Computed values

BeAlB (space group F-43m, No. 216) | PBEsol, quasi-harmonic to first order, at constant pressure | isobaric heat capacity C_p at room temperature (PBEsol) 51.0 J/(mol K)
rocksalt lanthanum arsenide (LaAs) (space group Fm-3m, No. 225) | PBEsol, quasi-harmonic to first order, at constant pressure, with the electrons' part, if any | isobaric heat capacity C_p at room temperature (PBEsol) 49.2 J/(mol K)
RbDyO2 (space group R-3m, No. 166) | PBEsol, quasi-harmonic to first order, at constant pressure, with the electrons' part, if any | isobaric heat capacity C_p at room temperature (PBEsol) 89.6 J/(mol K)
rocksalt magnesium sulfide (MgS) | PBEsol, quasi-harmonic to first order, at constant pressure | isobaric heat capacity C_p at room temperature (PBEsol) 46.2 J/(mol K) [expt.: heat capacity 45.6 J/(mol K) (298.15 K, evaluated compilation)]
Yb2Ag7 (space group Cmcm, No. 63) | PBEsol, quasi-harmonic to first order, at constant pressure, with the electrons' part, if any | isobaric heat capacity C_p at room temperature (PBEsol) 232.2 J/(mol K)
LaPdSb (space group P6_3mc, No. 186) | PBEsol, quasi-harmonic to first order, at constant pressure, with the electrons' part, if any | isobaric heat capacity C_p at room temperature (PBEsol) 74.1 J/(mol K)
SrTl3 (space group Pm-3m, No. 221) | PBEsol, quasi-harmonic to first order, at constant pressure, with the electrons' part, if any | isobaric heat capacity C_p at room temperature (PBEsol) 107.6 J/(mol K)
LaRu2Si2 (space group I4/mmm, No. 139) | PBEsol, quasi-harmonic to first order, at constant pressure, with the electrons' part, if any | isobaric heat capacity C_p at room temperature (PBEsol) 113.5 J/(mol K)